Simulation summary

Formula	Space group	experiment	Theory	Remark	Heat of formation [eV atom⁻¹]
Mn2Mg2S3Te	R3m, no. 160	-	PET-OMat-S (machine-learned potential)	-	-0.8
Ir4Cu3Si2	P-3m1, no. 164	-	MACE-MPA-0 (machine-learned potential)	-	-0.3
Cu2Pt21Ti3Mg2	R-3m, no. 166	-	r²SCAN	-	-0.6
CdAgCl3	C2/m, no. 12	-	r2SCAN+rVV10	-	-1.1
Pt6Pd6Sr	Immm, no. 71	-	r²SCAN	-	-0.2
Mo2TlRbO8	P-3m1, no. 164	-	r²SCAN	-	-1.9
Zn3CdAs2I2	C2, no. 5	-	HSE06	-	-0.4
Cd5S4Te	I-4m2	-	HSE06	-	-0.7
Zn3GaAlS6	R3m	-	rev-vdW-DF2	doubtful: it includes the strain energy of another functional's geometry	-0.9
Ta2W	P-1, no. 2	-	MACE-MPA-0 (machine-learned potential)	-	0.0
Be35SnC36N72	I-42m, no. 121	-	r²SCAN	-	-0.5
RhBaSi	P2_13, no. 198	-	OFR2	doubtful: it includes the strain energy of another functional's geometry	-0.7
Al2BaLi2Ge2	R-3m, no. 166	-	r²SCAN	-	-0.5
Cu2InAlS4	I-4	-	r²SCAN	-	-0.8
Mo2AsP	Pmn2_1, no. 31	-	HSE06	-	-0.5
MgCu2SiSe2Te2	C2, no. 5	-	r²SCAN	-	-0.5
BiRhSm	Pnma, no. 62	-	r²SCAN	-	-0.8
Pb3C2Ge	Imm2, no. 44	-	PBEsol+D3	doubtful: it includes the strain energy of another functional's geometry	1.1
γ-AlLiO2	-	formation enthalpy -1190 kJ/mol (298 K, Kubaschewski's thermochemical tables)	r²SCAN	-	-3.0
ReMoSi2	P4mm, no. 99	-	r²SCAN	-	-0.4
Cd7HgSe7Te	P3m1	-	PBEsol	-	-0.5
BiSnHf2Sb2	Cm, no. 8	-	BEEF-vdW	-	-0.2
CaMo3O(PO4)3	P21/m	-	r2SCAN+U	-	-2.5
SnAg2Cu	I4/mmm, no. 139	-	HSE06	-	0.0
IrFeAs	P-62m, no. 189	-	SevenNet-0 (machine-learned potential)	-	0.0
MgCa2Ba	P4mm, no. 99	-	r²SCAN	-	0.0
AlNiSb	F-43m, no. 216	-	r2SCAN+rVV10	-	-0.4
Ga7Pd12Y2	P-3, no. 147	-	r²SCAN	-	-0.7
TiIrRhAl6	P4mm	-	LDA	doubtful: it includes the strain energy of another functional's geometry	-0.4
LaFeGa5	P4/mmm	-	r²SCAN	not the ground state; doubtful	-0.3
K2La3Ge3	P63/mcm	-	r2SCAN+rVV10	-	-0.5
Be2CuB	Pnma, no. 62	-	r²SCAN	-	0.0